r2SCAN run on amorphous Co0.86Hf0.14 (remark: a learned potential made the glass) finished: S_vib(300 K) = 3.86 k_B per atom, energy of zero-point motion = 33.4 meV atom⁻¹
r2SCAN run on Mg8Sn4Bi [Pm-3m, No. 221] finished: energy above the hull (EAH) = 129 meV atom⁻¹, cohesive energy Ec = 2.36 eV per atom, DOS(EF) = 0.26 per eV per atom, γ_bare = 8.1 mJ/(mol K²), theoretical density = 4.31 g/cm3, formation energy E_f calculated with spin–orbit coupling (SOC) = -0.127 eV per atom
r2SCAN run on Fe2VSi [Fm-3m, No. 225] finished: average atomic volume at 300 K = 11.26 Å3/atom, crystal density (300 K) = 7.03 g/cm3, static bulk modulus = 206 GPa, inverse compressibility at 0 K = 200 GPa, inverse compressibility at 300 K = 196 GPa, Cp(300 K) = 89.2 J/(mol K); vs measured: volume 11.15 Å³/atom (diffraction)
PET-OMAD-S (machine-learned potential) run on TaWN2 [Cmc21] finished: lowest Γ-point phonon frequency excluding acoustic modes (imaginary reported as negative) = 137.1 cm-1, average linear thermal expansion coefficient at 300 K = 5.527 ppm/°C, heat-capacity-weighted average of the mode Grüneisen parameters at 300 K = 1.826, Cp at 300 K = 79.28 J/(mol K), S_298.15 = 80.04 J/(mol K)
PBEsol+DMFT run on Y6Co4NiPd [I4/mmm, No. 139] finished: electronic specific heat coefficient = 55.19 mJ/(mol K²)
PBEsol+DMFT run on Ti3PbO [Pm-3m, No. 221], lattice parameters set to Ti3SnO values finished: electronic specific heat coefficient = 39.390 mJ/(mol K²)
PBEsol+DMFT run on VFeCoSn [F-43m, No. 216] finished: electronic specific heat coefficient = 53.20 mJ/(mol K²)
PBEsol+DMFT run on MgRh2PdB [P4/mmm, No. 123] finished: electronic specific heat coefficient = 12.400 mJ/(mol K²)
PBEsol+DMFT run on BaCo3Ni2 [P6/mmm] finished: electronic specific heat coefficient = 184.38 mJ/(mol K²)
r2SCAN run on Nd3Cu4Sn4 [Immm] (remark: 4f levels left out) finished: energy above the hull (EAH) = 0.0 meV atom⁻¹, DOS(EF) = 0.21 per eV per atom, γ_bare = 5.3 mJ/(mol K²), theoretical density = 8.05 g/cm3, formation energy E_f calculated with spin–orbit coupling (SOC) = -0.582 eV per atom
r2SCAN run on TiRhPdIn [I-4m2, No. 119] finished: energy above the hull (EAH) = 23 meV atom⁻¹, cohesive energy Ec = 4.83 eV per atom, DOS(EF) = 0.25 per eV per atom, γ_bare = 2.36 mJ/(mol K²), theoretical density = 9.76 g/cm3
r2SCAN run on U2Mn2C3 [C2/m, No. 12] finished: energy above the hull (EAH) = 0.0 meV atom⁻¹, cohesive energy Ec = 5.98 eV per atom, DOS(EF) = 0.66 per eV per atom, γ_bare = 10.85 mJ/(mol K²), theoretical density = 12.16 g/cm3, formation energy E_f calculated with spin–orbit coupling (SOC) = -0.266 eV per atom
PBEsol run on Rb3TaO8 [I-42m, No. 121] finished: lowest Γ-point phonon frequency excluding acoustic modes (imaginary reported as negative) = 31.84 cm-1, average linear thermal expansion coefficient at 300 K = 37.26 ppm/°C, heat-capacity-weighted average of the mode Grüneisen parameters at 300 K = 1.704, Cp at 300 K = 254.6 J/(mol K), S_298.15 = 347.9 J/(mol K)
r2SCAN run on 10M martensite Ni2MnGa [C2/m, No. 12] finished: energy above the hull (EAH) = 0.0 meV atom⁻¹, cohesive energy Ec = 4.23 eV per atom, DOS(EF) = 0.33 per eV per atom, γ_bare = 3.08 mJ/(mol K²), theoretical density = 8.40 g/cm3; vs measured: Ni2MnGa (L21, Fm-3m): density 8.09 g/cm³ (powder, X-ray density from cell 5.835 A, X-ray diffraction)
r2SCAN run on Y2Ni3AuGa4 [P-4m2] finished: energy above the hull (EAH) = 55 meV atom⁻¹, cohesive energy Ec = 4.31 eV per atom, DOS(EF) = 0.55 per eV per atom, γ_bare = 13.0 mJ/(mol K²), theoretical density = 8.21 g/cm3, formation energy E_f calculated with spin–orbit coupling (SOC) = -0.621 eV per atom
r2SCAN run on CaMg9Zn3 [C2/m, No. 12] finished: energy above the hull (EAH) = 8 meV atom⁻¹, cohesive energy Ec = 1.77 eV per atom, DOS(EF) = 0.35 per eV per atom, γ_bare = 10.7 mJ/(mol K²), theoretical density = 2.74 g/cm3
r2SCAN run on Ti7NbN8 [Fm-3m, No. 225] finished: energy above the hull (EAH) = 27 meV atom⁻¹, cohesive energy Ec = 6.69 eV per atom, DOS(EF) = 0.40 per eV per atom, γ_bare = 14.9 mJ/(mol K²), theoretical density = 5.81 g/cm3
r2SCAN run on W4Rh5Zn [P4/mmm, No. 123] finished: energy above the hull (EAH) = 30 meV atom⁻¹, cohesive energy Ec = 6.28 eV per atom, DOS(EF) = 0.45 per eV per atom, γ_bare = 10.6 mJ/(mol K²), theoretical density = 15.2 g/cm3, formation energy E_f calculated with spin–orbit coupling (SOC) = -0.218 eV per atom
r2SCAN run on La3Mn2C6 [P63/m] finished: energy above the hull (EAH) = 27 meV atom⁻¹, cohesive energy Ec = 6.10 eV per atom, DOS(EF) = 0.04 per eV per atom, γ_bare = 1.1 mJ/(mol K²), theoretical density = 5.99 g/cm3
r2SCAN run on CuS [F-43m, No. 216] finished: energy above the hull (EAH) = 15 meV atom⁻¹, cohesive energy Ec = 3.70 eV per atom, DOS(EF) = 0.82 per eV per atom, γ_bare = 3.88 mJ/(mol K²), theoretical density = 4.61 g/cm3; vs measured: CuS (P63/mmc): cohesive energy 668 kJ/mol, or 3.46 eV per atom (heats of formation); CuS (hexagonal, P63/mmc): density 4.68 g/cm³ (293 K)
r2SCAN run on Mg4NiZn [I4/mcm] finished: energy above the hull (EAH) = 69 meV atom⁻¹, cohesive energy Ec = 2.22 eV per atom, DOS(EF) = 0.36 per eV per atom, γ_bare = 5.04 mJ/(mol K²), theoretical density = 3.33 g/cm3
r2SCAN run on Ag2Al [P21/m] finished: energy above the hull (EAH) = 11 meV atom⁻¹, cohesive energy Ec = 3.16 eV per atom, DOS(EF) = 0.25 per eV per atom, γ_bare = 1.77 mJ/(mol K²), theoretical density = 8.11 g/cm3; vs measured: Ag2Al (Mg type (hP2), P63/mmc): density 8.12 g/cm³
r2SCAN run on Nb6WMo5 [Immm, No. 71] finished: energy above the hull (EAH) = 7 meV atom⁻¹, cohesive energy Ec = 6.34 eV per atom, DOS(EF) = 0.56 per eV per atom, γ_bare = 15.8 mJ/(mol K²), theoretical density = 10.12 g/cm3, formation energy E_f calculated with spin–orbit coupling (SOC) = -0.112 eV per atom
r2SCAN run on La3Cu4Ge2 [C2/m, No. 12] finished: energy above the hull (EAH) = 37 meV atom⁻¹, cohesive energy Ec = 4.43 eV per atom, DOS(EF) = 0.33 per eV per atom, γ_bare = 6.93 mJ/(mol K²), theoretical density = 6.95 g/cm3